Calculated properties

* zirconium silicon telluride, two-dimensional (2D) nanosheet: WC (remark: doubtful: differences from other cells or methods may come from unequal k-meshes, smearings or other settings; without LO-TO splitting) highest Γ-point phonon frequency 331 cm⁻¹
* wurtzite boron nitride, -2% isotropic strain within the (10-10) plane: GGA-PBEsol (remark: without LO-TO splitting) highest Γ-point phonon frequency 1147 cm⁻¹; vs lab value: unstrained BN (hexagonal, AA' stacking, P63/mmc): highest zone-centre phonon = 1367 cm⁻¹ (infrared spectroscopy)
* L12 PdCu3, +1.6% isotropic strain within the (001) plane: GGA-PBEsol (remark: without LO-TO splitting) highest Γ-point phonon frequency 250 cm⁻¹
* Th(CN2)2 in I4/mcm: r²SCAN+rVV10 (remark: without LO-TO splitting) highest Γ-point phonon frequency 2087 cm⁻¹
* LiPtGa2 in Fm-3m: GGA-PBEsol (remark: without LO-TO splitting) highest Γ-point phonon frequency 357 cm⁻¹
* albite (NaAlSi3O8): r²SCAN (remark: without LO-TO splitting) highest Γ-point phonon frequency 1167 cm⁻¹
* antifluorite rubidium sulfide in Fm-3m, under 4 GPa: GGA-PBEsol (remark: without LO-TO splitting) highest Γ-point phonon frequency 198 cm⁻¹
* L21 HfNi2Al: GGA-PBEsol (remark: without LO-TO splitting) highest Γ-point phonon frequency 287 cm⁻¹
* alpha-bismuth tetratitanate: r²SCAN (remark: without LO-TO splitting) highest Γ-point phonon frequency 890 cm⁻¹
* In2GaP2As in I-4m2: GGA-PBEsol (remark: without LO-TO splitting) highest Γ-point phonon frequency 327 cm⁻¹
* CoSb6S2 in P-62m: LDA (remark: without LO-TO splitting) highest Γ-point phonon frequency 192 cm⁻¹
* zinc-blende ZnSe in F-43m, +0.8% isotropic strain within the (001) plane: Stillinger-Weber (force field) (remark: without LO-TO splitting) highest Γ-point phonon frequency 337 cm⁻¹; vs lab value: unstrained ZnSe (zinc blende, F-43m): highest zone-centre phonon = 205 cm⁻¹ (powder, 300 K, Raman scattering)